DFT results

Compound & Symmetry & System & measured & Functional & Remark & Result \\
\hline
ZrNbWAl9 & Fmm2 & - & - & PET-OMAD-S (machine-learned potential) & without LO-TO splitting & ω_max(Γ) 372 cm^-1 \\
AlTe & P-3m1, No. 164 & - & - & r²SCAN+rVV10 & - & modulus of elasticity in shear 14.7 GPa; E 36.7 GPa; Poisson's ratio 0.25; theoretical density 4.08 g/cm3; modulus of hydrostatic compression 20.4 GPa; universal anisotropy index (5G_V/G_R + K_V/K_R − 6) 3.2 \\
BaIrAl3 & Pm-3m & - & - & DFT (r2SCAN) & - & electronic DOS at the Fermi energy 0.17 per eV per atom \\
ScGe & Cmcm, No. 63 & - & - & DFT (r2SCAN) & - & average volume per atom 19.1 Å³ per atom \\
ordered InP0.6As0.4 & R-3m, No. 166 & - & - & hybrid DFT (HSE06) & - & D(E) averaged from about 0.2 eV below to about 0.2 eV above E_F 0.396 states/eV per atom \\
CdAl2GeAs4 & I-4 & - & - & r²SCAN+rVV10 & - & E_f -0.34 eV per atom \\
ZnCu2GeTeS3 & Cm, No. 8 & Ru at the Cu position & - & r²SCAN, against HSE06's band edges & - & donor transition level below the conduction band minimum 0.45 eV; acceptor ionisation energy (E_A − E_V) 0.98 eV; deepest defect energy level (above the VBM or below the CBM, whichever is closer) 0.45 eV; defect-related photoluminescence (PL) peak energy 0.48 eV; classical capture barrier 0.30 eV \\
NiFeHfSi2 & I-4m2, No. 119 & -2.4% axial strain in the [001] direction & - & MS-B86bl & - & D(E) averaged from about 0.2 eV below to about 0.2 eV above E_F 0.506 states/eV per atom; energy difference ΔE with respect to the unstrained lattice 7.154 meV per atom; σ_uniaxial (tensile > 0) -6.754 GPa \\
NaLa2PaSe6 & R3 & - & - & r²SCAN+rVV10 & - & m_h (∥ ab) 6.1 m₀; c-axis hole mass m_h,c 5.7 m₀ \\
Mn3Pd2Pt3 & Cmmm & - & - & DFT (r2SCAN) & - & absolute value of the spin moment μ_S at the Mn site (SOC included) 4.06 Bohr magnetons; absolute value of the spin moment μ_S at the Pt site (SOC included) 0.10 Bohr magnetons; total spin magnetic moment with spin-orbit coupling 4.27 μB per formula unit \\
Ga3O3(PO4) & R3m & N on O's site, site 3a at 0 0 0.82 & - & r²SCAN with HSE06 band edges & - & zero-phonon transition energy for electron capture by the q = 0 defect 3.47 eV; Franck–Condon shift for electron capture at charge 0 1.26 eV; ⟨ħω⟩ (e⁻ capture, initial q = 0) 74 meV; lower-bound estimate of the Huang–Rhys parameter S for electron trapping in charge state 0 16.9; classical electron capture barrier for charge state 0 0.97 eV; peak emission energy E_em for electron capture at charge 0 (if radiative) 2.21 eV \\
TaScPtO6 & P42nm, No. 102 & - & - & DFT (r2SCAN) & - & single-axis rms displacement u_rms (Pt, 0 K) 0.024 Å; single-axis rms displacement u_rms (Sc, 0 K) 0.041 Å; single-axis rms displacement u_rms (Ta, 0 K) 0.027 Å; single-axis rms displacement u_rms (O, 0 K) 0.053 Å \\
P2-CoNaO2 & P63/mmc, No. 194 & - & CoNaO2 (alpha, three-layer hexagonal cell, R-3m): highest zone-centre phonon = 586.4 cm⁻¹ (powder, 300 K, Raman) & r²SCAN+U & - & position of the strongest Raman peak above 50 cm⁻¹ 501 cm^-1; absolute Raman efficiency of the dominant line at wavenumbers greater than 50 cm⁻¹ 222.4 10⁻⁹ per cm and steradian; Raman efficiency summed over all non-longitudinal modes above 50 cm⁻¹ 345.6 10⁻⁹ per cm and steradian; area of the most intense Raman band as a percentage of the total spectral area 64 %; highest Γ-point phonon frequency without LO–TO splitting 667 cm^-1 \\
PbAg2P2O7 & P-1, No. 2 & - & - & DFT (r2SCAN) & - & bulk modulus B_0 36 GPa \\
P4/nmm LaOCl(001) on Fm-3m BaS(100) & - & - & - & r²SCAN+rVV10 & - & ideal work of separation 0.25 J m⁻²; smallest cross-interface atomic separation 3.26 Å; interface dipole 0.14 eV \\
HgIn4SeTe2 & P2/m, No. 10 & external pressure of 1 GPa & - & optPBE-vdW & - & computed band gap E_g 0.00 eV \\